DFT results

Calculations on TiIrAl3 [P3m1, no. 156] with PBEsol+DMFT yield a theoretical band gap of 0.00 eV. Calculations on MgCd3S3Se [Pmmm] with DFT (r2SCAN) yield a theoretical band gap of 0.40 eV. Calculations on AlSiO3 [P-31m, no. 162] ((0001) biaxial strain, ε = +1%) with r2SCAN0 yield a theoretical band gap of 7.91 eV. Experiment gives Na3Sn2ClF6 (R-3c) a band gap of 3.88 eV (UV-vis-NIR diffuse reflectance). With G₀W₀@HSE06, we obtain for Na3Sn2ClF6 [R-3c] (on the r2SCAN structure) a theoretical band gap of 5.98 eV. With DFT (r2SCAN), we obtain for a (100)-cut slab of HfPd2Cu (t_film ≈ 8 Å, surface ∥ parent {110}_tet, Li replacing the outermost Cu) a theoretical band gap of 0.00 eV. With DFT (r2SCAN), we obtain for Y5Si3N9 [Cmce, no. 64] a theoretical band gap of 2.35 eV. With hybrid DFT (HSE06), we obtain for Ca2DyUO6 [R3] (remark: 4f levels left out) a theoretical band gap of 4.05 eV. In the lab, Fe (Im-3m) shows a band gap of 0 eV (a metal, no gap). With PBEsol+DMFT, we obtain for omega-Fe [P6/mmm, no. 191] a theoretical band gap of 0.00 eV. Calculations on (NH4)2VOF4 [Pna21] with hybrid DFT (HSE06) yield a theoretical band gap of 4.10 eV. With hybrid DFT (HSE06), we obtain for C16H13N3O5 [P21] a theoretical band gap of 3.07 eV. With DFT (r2SCAN), we obtain for Ba2Zn3GaSn4 [P-4m2, no. 115] a theoretical band gap of 0.00 eV. Calculations on H2SiCO [P-62m, no. 189] with hybrid DFT (HSE06) yield a theoretical band gap of 5.72 eV. With HSE06+D3, we obtain for AlGeSe [R-3m, no. 166] a theoretical band gap of 1.16 eV. With r2SCAN+rVV10, we obtain for Cs2CeScSe4 [P-3m1] a theoretical band gap of 0.46 eV. With hybrid DFT (HSE06), we obtain for Mg4PtZnGe2 [P-6m2, no. 187] a theoretical band gap of 0.00 eV. With hybrid DFT (HSE06), we obtain for MgZnPdF6 [P-31c] a theoretical band gap of 4.31 eV. With hybrid DFT (HSE06), we obtain for CuPtO4 [P21/c, no. 14] a theoretical band gap of 0.16 eV. Calculations on CsBeCrTe3 [Cmcm, no. 63] with hybrid DFT (HSE06) yield a theoretical band gap of 0.00 eV. With hybrid DFT (HSE06), we obtain for La3Te2O [C2/m, no. 12] a theoretical band gap of 0.00 eV. With hybrid DFT (HSE06), we obtain for Fr2KLaF6 [Fm-3m, no. 225] a theoretical band gap of 7.79 eV. Calculations on ordered La2Cu4GeSb2.5P0.5 [I-42m, no. 121] with hybrid DFT (HSE06) yield a theoretical band gap of 0.00 eV. Calculations on Ag2USb2S6 [C2/m, no. 12] with hybrid DFT (HSE06) yield a theoretical band gap of 1.53 eV. With DFT (r2SCAN), we obtain for Sc6Fe2Si [Immm] a theoretical band gap of 0.00 eV. Experiment gives NaSbS2 (C2/c) an optical gap of 1.73 eV (at room temperature, by diffuse reflectance, on a powder). With hybrid DFT (HSE06), we obtain for NaSbS2 [C2/m] a theoretical band gap of 0.77 eV.